DFT results

r2SCAN meta-GGA predicts that Zr₂Ni₇ [C2/m, #12] has a formation energy per atom of -0.40 eV per atom. Experiment gives it a formation enthalpy of -413.4 kJ/mol, or -0.4761 eV/atom (powder, calorimetry).

DFT-LDA gives GaV4N3 [P-6m2] a formation energy per atom of -1.26 eV per atom.

r2SCAN meta-GGA predicts that TlGd(PO4)2 [I-4m2] has a formation energy per atom of -2.48 eV per atom.

r²SCAN+rVV10 predicts that Rb₂HgI₂F₂ [I4/mmm, #139] has a formation energy per atom of -1.81 eV per atom.

r²SCAN+D3(BJ) predicts that TaRe₂S₄Se₂ [P3m1, #156] has a formation energy per atom of -0.55 eV per atom.

rVV10 gives C₈H₁₀INO [P-1, #2] a formation energy per atom of -0.28 eV per atom.

r²SCAN+rVV10 predicts that C₁₂H₃₀Cl₂N₂NiO₆ [P-1, #2] has a formation energy per atom of -0.43 eV per atom.

r2SCAN meta-GGA gives Nb₂GaB [P6₃/mmc, #194] a formation energy per atom of -0.54 eV per atom.

r2SCAN meta-GGA gives V₂CN [P6₃/mmc, #194] a formation energy per atom of -0.91 eV per atom.

r2SCAN meta-GGA predicts that Sc₆SiTe₂ [Pnma, #62] has a formation energy per atom of -0.87 eV per atom.

r2SCAN meta-GGA predicts that BaPd4In6 [P-6m2] has a formation energy per atom of -0.61 eV per atom.

DFT-LDA gives Sb₃Al₂P₃As₂ [Imm2, #44] a formation energy per atom of 0.05 eV per atom.

r2SCAN meta-GGA predicts that LiBa₂AgP₂ [P-6m2, #187] has a formation energy per atom of -1.00 eV per atom.

r2SCAN meta-GGA gives ScNi3Zn2 [P6/mmm] a formation energy per atom of -0.30 eV per atom.

HSE06 hybrid DFT predicts that HfNi₅ [Cmmm, #65] (remark: doubtful: it includes the strain energy of another functional's geometry) has a formation energy per atom of -0.19 eV per atom.

MACE-MPA-0 (machine-learned potential) gives La2FeScSe6 [Fm-3m] a formation energy per atom of -1.16 eV per atom.

B3LYP predicts that Sc₅Ge₃ [P6₃/mcm, #193] has a formation energy per atom of -0.86 eV per atom.

r2SCAN meta-GGA predicts that Hf₆BAs₂ [P-62m, #189] has a formation energy per atom of -0.80 eV per atom.

PET-MAD-S 1.6 (machine-learned potential) predicts that Cd₆SeTe₅ [Pmm2, #25] has a formation energy per atom of -0.61 eV per atom.

HSE06 hybrid DFT gives MgZn₃S₂Se₂ [Pm, #6] a formation energy per atom of -1.03 eV per atom.

r2SCAN meta-GGA predicts that Y₃Fe₂Ge₇ [Cmmm, #65] has a formation energy per atom of -0.48 eV per atom.

GGA-PBEsol gives NbWCu₂Rh₂ [Imm2, #44] a formation energy per atom of 0.04 eV per atom.

r2SCAN meta-GGA gives RbY(SO₄)₂ [P-3, #147] a formation energy per atom of -2.26 eV per atom.

r2SCAN meta-GGA predicts that Li₂MgZnN₂ [R3m, #160] has a formation energy per atom of -0.59 eV per atom.

r²SCAN+rVV10 predicts that ZnBeTeSe [R3m, #160] has a formation energy per atom of -0.67 eV per atom.

GGA-PBEsol gives SrCaPCl [P3m1] a formation energy per atom of -1.68 eV per atom.

r²SCAN+SOC gives HfTa2MoC4 [C2/m] (remark: doubtful: it includes the strain energy of another functional's geometry) a formation energy per atom of -0.65 eV per atom.

r2SCAN meta-GGA gives Ni₂SnGe [Pbcm, #57] a formation energy per atom of -0.22 eV per atom.

DFT-LDA predicts that CaCu2Sn2 [Cmcm] (remark: doubtful: it includes the strain energy of another functional's geometry) has a formation energy per atom of -0.32 eV per atom.

OFR2 predicts that Ti2Nb2Ge3 [R-3m] has a formation energy per atom of -0.27 eV per atom.

r2SCAN meta-GGA gives YMg₂TaO₆ [Pc, #7] a formation energy per atom of -3.27 eV per atom.

HSE06+D3 gives strontium tantalum oxynitride [P2₁2₁2₁, #19] a formation energy per atom of -2.58 eV per atom.